Computed values

Compound, Symmetry, Theory, Mean atomic volume [Å3/atom], experiment
ordered NaI0.75Cl0.25, Pm-3m, PET-OMAD-S (machine-learned potential), 30.6, -
MoTaCN, P4/mmm, PET-OMAD-S (machine-learned potential), 10.4, -
RbCuF3, Pm-3m, r²SCAN, 13.5, -
INa, Fm-3m, r2SCAN+rVV10, 32.7, volume = 33.90 Å³/atom (diffraction)